DFT results

According to DFT (r2SCAN), BaSr2F8 [Cm] has a mean atoms-in-molecules (AIM) basin volume for Ba of 23.3 Å3, a mean atoms-in-molecules (AIM) basin volume for Sr of 16.5 Å3 and a mean atoms-in-molecules (AIM) basin volume for F of 14.9 Å3.
At the DFT (r2SCAN) level, CrNi₉Sn₂ [P4/mmm] shows a mean atoms-in-molecules (AIM) basin volume for Cr of 9.8 Å3, a mean atoms-in-molecules (AIM) basin volume for Ni of 11.6 Å3 and a mean atoms-in-molecules (AIM) basin volume for Sn of 14.7 Å3.
At the DFT (r2SCAN) level, Na₂O₇P₂Pd [C2/c] shows a CBM effective mass of 6.10 mₑ.
According to DFT (r2SCAN), Cu₄P₂Y [P4₂/mnm] has a net magnetic moment μ of 0.0 Bohr magnetons per atom.
According to r²SCAN + SOC, La₄Mn₃Sb₈ [I-42m] has a MAE/V of 0.20 MJ/m³, a magneto-crystalline anisotropy energy E_MCA of 0.17 meV per magnetic atom and a spin magnetization of 0.13 T.
At the DFT (r2SCAN) level, yttrium oxide [Pbca] shows an energy above the hull (EAH) of 58 meV per atom, a crystal binding energy relative to isolated atoms of 7.17 eV/atom and a density of 5.24 g/cc. In the lab, Y2O3 (Ia-3) shows a cohesive energy of 7.21 eV per atom (with the zero-point motion left in, extrapolated to 0 K, from enthalpies of formation and atomisation) and a density of 5.01 g/cm³ (theoretical density).
At the DFT-PBEsol level, Br₃Cl₂ILi₆ [P1] (remark: doubtful) shows a hole effective mass m_h* harmonically averaged over directions of 1.386 mₑ.
According to DFT (r2SCAN), CoAu2F8 [C2/m] has an average spin moment m_s per Co site including the moments it induces of 3.62 μB.